Calculated properties

crystal  space group  case  method  γ [mJ/(mol K²)]  experimental value
LiZrPdIn  P4/nmm  on the lattice of LiZrNiIn  PBEsol+DMFT  4.556  -
Co3 Ni4  I4/mmm, tetragonal  +2.4% strain applied along the [001] axis  PBEsol+DMFT  142.52  -
Al3 Ti2 W1  R-3m, rhombohedral  -  PBEsol+DMFT  13.062  -
N1 Ru1 Zr2  Immm, orthorhombic  -  PBEsol+DMFT  10.276  -
Sb1 Si1 Ti1  P4/nmm, tetragonal  (1 0 0) surface, film thickness 5.4 Å  PBEsol+DMFT  6.057  -
LaNiZnSi  R3m  -  PBEsol+DMFT  5.404  -
P2 Pd2 Sr1  I4/mmm, tetragonal  -  PBEsol+DMFT  4.115  Sommerfeld coefficient 6.15 mJ/(mol K²) (by low-temperature heat capacity, on a single crystal)
As1 Ni1 Ta2  P21/m, monoclinic  (100) plane strained biaxially by +1%  PBEsol+DMFT  5.104  -
Mo1 Nb1 Si1 Ti1  P4mm, tetragonal  -  PBEsol+DMFT  9.856  -
Al2 Fe1 La1 Ni1  P4/nmm, tetragonal  -  PBEsol+DMFT  22.040  -
bixbyite Ni2O3  -  -  PBEsol+DMFT  46.045  -
Hf1 Mo2 N4 V1  P3m1, trigonal  (0001) plane strained biaxially by +0.5%  PBEsol+DMFT  16.240  -
Ca1 Ru1 Y2  P4/mmm, tetragonal  -  PBEsol+DMFT  6.024  -
As2 La1 Ni2 Zn1  P-3m1, trigonal  -  PBEsol+DMFT  9.162  -
Al1 Cu5  -  slab cut parallel to the (10-10) plane, thickness ≈ 8 Å, indexed as {11-20} in the underlying hexagonal cell, Ru substituted for the outermost Cu  PBEsol+DMFT  17.724  -
S4 Sb1 V1  C2/m, monoclinic  2D slab, layer count 2  PBEsol+DMFT  31.188  -
Al3 Nb2 Rh1  P63/mmc, hexagonal  (10-10) surface, film thickness 9.0 Å  PBEsol+DMFT  9.750  -
Se4 Ti1 Zr1  P2/m, monoclinic  (100) plane strained biaxially by -3%  PBEsol+DMFT  2.568  -
Mo3 Rh1  Pm-3n, cubic  -  PBEsol+DMFT  15.012  -
Co1 Ir3  I4/mmm, tetragonal  -  PBEsol+DMFT  15.464  -
Co4 Ti1 V1  F-43m, cubic  -  PBEsol+DMFT  50.022  -
Al1 B4 Ti1  P6/mmm, hexagonal  2/2 superlattice  PBEsol+DMFT  2.946  -
Hf1 Nb1 Sn1  Fmm2, orthorhombic  -  PBEsol+DMFT  8.238  -
MgLaRhSi2  F222  -  PBEsol+DMFT  4.215  -
Co2 Mg1 Zr1  Fm-3m, cubic  -  PBEsol+DMFT  4.180  -
V1 W2 Zr1  P4/mmm, tetragonal  -  PBEsol+DMFT  12.152  -
Ru1 Si1  Pnma, orthorhombic  -  PBEsol+DMFT  3.656  -
Pt2 S10 Sn2 V1  P-3m1, trigonal  with the lattice vectors of VSn2Pt2Se10  PBEsol+DMFT  59.31  -
Mo1 Zn12  Im-3, cubic  -  PBEsol+DMFT  8.35  -
Ba1 Co4 P8 Sr1  P4/mmm, tetragonal  -  PBEsol+DMFT  25.63  -
Al1 Mo1  Cmcm, orthorhombic  -  PBEsol+DMFT  3.798  -
Cr9Ir  C2/m  -  PBEsol+DMFT  36.80  -